Calculated properties

ScTi₂ZnN (P4/mmm, #123) by DFT (r2SCAN) => density 4.99 g/cm³
PtIn₆Ge₂O₉ (Fm3̄m, #225), electrons as charge carriers by HSE06 + SOC => Seebeck coefficient at 900 K (doping 1e+18 per cm³) -609 μV/K, Seebeck coefficient at 900 K (doping 1e+19 per cm³) -412 μV/K, Seebeck coefficient at 900 K (doping 1e+20 per cm³) -221 μV/K, Seebeck coefficient at 900 K (doping 1e+21 per cm³) -73 μV/K
Rb3YSb2O6 (P-3m1) by DFT (r2SCAN) => formation energy -2.16 eV/atom
Pt₆Ag₂B (Fm3̄m, #225) by DFT (PBEsol) => volume 14.7 Å³/atom
Zn₃Mn₃O₈ (C2/m, #12), (001) face, top layer Mn, then Zn, from the bulk band edges by DFT (r2SCAN) => surface electron affinity 2.37 eV
Fe₇Si₄O₁₆ (P1̄, #2) by r2SCAN+U => shear modulus 56 GPa, Young's modulus 146 GPa
Mo2O4(P2O7) (Pnma) by hybrid DFT (HSE06) => computed band gap 4.22 eV
Fe5IrPt2 (I4/mmm) by DFT (r2SCAN) => bulk modulus 211 GPa
ScHfIn₄ (F4̄3m, #216) by DFT (r2SCAN) => reflectance at 589 nm 63.91 %, extinction coefficient at 589 nm 4.400, refractive index at 193 nm 0.607, extinction coefficient at 193 nm 2.487
CuAsSe (Pbcn, #60) by DFT (r2SCAN) => mean phonon frequency (Cu) 131 cm-1, mean phonon frequency (As) 170 cm-1, mean phonon frequency (Se) 156 cm-1
As2SeS2 (R-3m) by r2SCAN+rVV10 => energy above hull 119 meV/atom, cohesive energy 3.05 eV/atom, density 4.57 g/cm³
V₈Mo₄Cr (C2/m, #12), (001) face, 9.1-Å-thick slab by DFT (PBEsol) => work function 3.97 eV
Ta₂RuPt (I4/mmm, #139), substitutional Fe impurity at the Ru site, 1 in every 8 substituted by DFT (r2SCAN) => substitution energy 1.28 eV
TcO₃F (P2₁/c, #14), 300 K by r2SCAN+rVV10 => lattice thermal conductivity (a) 1.1 W/(m K), lattice thermal conductivity (c) 2.0 W/(m K)
In₄NAs₂P (R3m, #160) by HSE12s => density of states within about 0.2 eV of the Fermi level 0.053 states/eV per atom
C6H2Cl4InN2S4 (Cmcm), (001) surface, ending in 0.5 Cl (out of S2Cl) over half a plane of InCl2, N, S2Cl0.5 (out of S2Cl), 2 C, C2H2, 2 C and S2Cl by r2SCAN+rVV10 => surface energy 0.28 J/m2
Ca3NiC4 (C2/m) by DFT (r2SCAN) => interband ε2 (0.5 eV) 14, interband ε2 (0.75 eV) 11, interband ε2 (1 eV) 10, interband ε2 (1.25 eV) 8.9, interband ε2 (1.5 eV) 6.7, interband ε2 (2 eV) 4.4
Ti₂ZnGe (I4/mmm, #139) by LAK => volume 15.7 Å³/atom
cuprite (Cu₂O), complex formed by a substitutional Zn impurity at the Cu site and a substitutional Mg impurity at the Cu site by hybrid DFT (HSE06) (remark: the host may rearrange around Mg_Cu–Zn_Cu(0); the host may rearrange around Mg_Cu–Zn_Cu(-1); at or just beyond a band edge in HSE06) => transition level above valence band (0/-1) 2.09 eV, transition level below conduction band (0/-1) -0.06 eV
chalcopyrite-ordered In₀.₅Ga₀.₅As by r2SCAN+rVV10 => thermal expansion at 300 K (a) 6.1 ppm/K, thermal expansion at 300 K (b) 6.1 ppm/K, thermal expansion at 300 K (c) 5.3 ppm/K
Al2TiCl8 (P21/c) by r2SCAN+U+rVV10 => formation energy -1.78 eV/atom
TiV₂Rh (F4̄3m, #216) by DFT (r2SCAN) => site moments (Ti) 0.07 μB, site moments (Rh) 0.10 μB
La₂InRhO₆ (P2₁/c, #14) by DFT (r2SCAN) => nearest neighbours (Rh–O) 2.06 Å, nearest neighbours (In–O) 2.14 Å, nearest neighbours (La–O) 2.39 Å
MoFeRh6 (P4/mmm) by r2SCAN + SOC => magnetic anisotropy constant -0.75 MJ/m³, magnetic anisotropy energy -0.52 meV per magnetic atom
TlInSiS₄ (Pnma, #62) by r2SCAN+rVV10 (remark: elastically unstable) => density 4.27 g/cm³ [experimental value: TlInSiS4 (orthorhombic): density 4.37 g/cm³]
V3P (I-4) by DFT (r2SCAN) => field gradient Vzz (P) 2.70 ×10²¹ V/m², field gradient's asymmetry (P) 0.49
NaCr₂MoF₈ (C2/m, #12) by r2SCAN+U => largest spin moment within a sphere 3.06 μB
HfPtSi (P6̄2m, #189) by SevenNet-l3i5 (machine-learned potential) => volume 16.3 Å³/atom [experimental value: HfPtSi (Pnma): volume 15.91 Å³/atom (diffraction)]
AgZn (Cmcm) by DFT (r2SCAN) => unscreened plasma energy of free electrons 8.72 eV, least unscreened plasma energy over polarisations 7.84 eV, lowest plasmon 9.41 eV, plasmonic quality −ε1/ε2 at 633 nm 1.2, sunlight absorbed by an opaque piece 22 %, daylight through a 10 nm film 32 %
RbK₄LiAs₂ (R3̄m, #166) by DFT (r2SCAN) => formation energy -0.52 eV/atom
TiNbB2 (Amm2) by PBEsol+DMFT at 600 K with a fixed double counting, paramagnetic => paramagnet's gap by DMFT 0.0 eV, mass enhancement by DMFT 1.10, electronic heat capacity coefficient γ by DMFT, per formula unit 4.5 mJ/(mol K²), largest instantaneous local moment along one axis by DMFT 1.70 μB, paramagnet's largest lasting local moment along one axis by DMFT 0.10 μB
Ba₄MgSi₂N₆ (Fddd, #70) by hybrid DFT (HSE06) => computed least direct gap 2.71 eV, computed band gap with spin-orbit coupling 2.56 eV